Ca2Nb2O7 (space group P-1) was studied in r2SCAN meta-GGA, where its V/N equals 14.8 Å³ per atom. In the lab, Ca2Nb2O7 (Pna21) shows a volume of 12.73 Å³/atom (293 K, diffraction).

RhPtAg (space group P2/c) (2/2 superlattice) was studied in DFT (PBEsol), where its V/N equals 15.0 Å³ per atom.

Ge2Ta2O7 (space group Cmc2_1) was studied in r2SCAN meta-GGA, where its V/N equals 13.2 Å³ per atom.

Within r2SCAN meta-GGA, SrNd2O4 (space group Fd-3m) is found to have a V/N of 18.7 Å³ per atom.

Cs3LaV2O8 (space group P-3m1) was studied in r2SCAN meta-GGA, where its V/N equals 20.2 Å³ per atom.

Within r2SCAN+SOC, Ta2Se3 (space group P2_1/m) (ε_biax = -2% in the (010) plane) is found to have a V/N of 19.8 Å³ per atom.

Within r2SCAN+rVV10, In2AlP3 (space group Imm2) is found to have a V/N of 23.6 Å³ per atom.

Within r2SCAN meta-GGA, ZrVSi (space group P4/nmm) is found to have a V/N of 16.3 Å³ per atom. As measured, it has a volume of 16.41 Å³/atom (diffraction).

Within r2SCAN+rVV10, Rb2TcBrCl5 (space group I4mm) is found to have a V/N of 27.6 Å³ per atom.

ZrNi6Al (space group P4/mmm) (at 16 GPa) was studied in DFT (PBEsol), where its V/N equals 11.0 Å³ per atom.

Within DFT (PBEsol), Ta3Co4Cu (space group Pmmm) is found to have a V/N of 12.9 Å³ per atom.

Within r2SCAN meta-GGA, Co2Rh5Ir3 (space group C2/m) is found to have a V/N of 13.4 Å³ per atom.

CH10AlFN2O6P2 (space group Cmcm) was studied in r2SCAN+rVV10, where its V/N equals 9.3 Å³ per atom. Experiment gives it a volume of 9.48 Å³/atom (153 K, diffraction).

ScRuGa (space group Imma) was studied in DFT (PBEsol), where its V/N equals 16.1 Å³ per atom.

Within r2SCAN+U, Cu6MoO8 (space group Pm-3) is found to have a V/N of 10.7 Å³ per atom.

Within PET-MAD-S 1.6 (machine-learned potential), PtRh2Cd (space group Cmmm) is found to have a V/N of 15.2 Å³ per atom.

Na2Cu2CaBi2 (space group R-3m) was studied in HSE06 hybrid DFT, where its V/N equals 25.1 Å³ per atom.

Within r2SCAN meta-GGA, RhAg4 (space group I4/m) is found to have a V/N of 16.5 Å³ per atom.

Within PET-MAD-S 1.6+D3(BJ) (machine-learned potential), Al2TeS (space group C2/m) is found to have a V/N of 26.5 Å³ per atom.

Within r2SCAN meta-GGA, Ba2Ag2Zn (space group C2/m) is found to have a V/N of 32.0 Å³ per atom.

Within r2SCAN meta-GGA, AuSbTeO6 (space group P-31c) is found to have a V/N of 13.9 Å³ per atom.

Within r2SCAN meta-GGA, Cu5Zn (space group C2/m) is found to have a V/N of 11.8 Å³ per atom.

Within r2SCAN meta-GGA, W5MoAl2 (space group P-4m2) is found to have a V/N of 15.3 Å³ per atom.

Within DFT (PBE), La5Ni2Ag2In2 (space group Pbam) is found to have a V/N of 26.0 Å³ per atom.

MoCr5Al2 (space group P-4m2) was studied in TM, where its V/N equals 12.4 Å³ per atom.

Ti3Pd5 (space group P4/mmm) (at 20 GPa) was studied in r2SCAN meta-GGA, where its V/N equals 14.0 Å³ per atom.

Within HSE06 hybrid DFT, BaHfAs2O8 (space group C2/m) is found to have a V/N of 16.1 Å³ per atom.

Within optPBE-vdW, ScCuSe2 (space group R-3m) is found to have a V/N of 25.7 Å³ per atom.

L12 NbRh3 was studied in MS0, where its V/N equals 14.3 Å³ per atom. As measured, it has a volume of 14.43 Å³/atom (diffraction).

Co2Zn (space group Cmcm) was studied in r2SCAN meta-GGA, where its V/N equals 11.7 Å³ per atom.

Ge3Si4C3 (space group R3m) (at 3 GPa) was studied in PET-OMat-S (machine-learned potential), where its V/N equals 14.8 Å³ per atom.

Within r2SCAN meta-GGA, Hg2PdF6 (space group P4_2/mnm) is found to have a V/N of 15.8 Å³ per atom.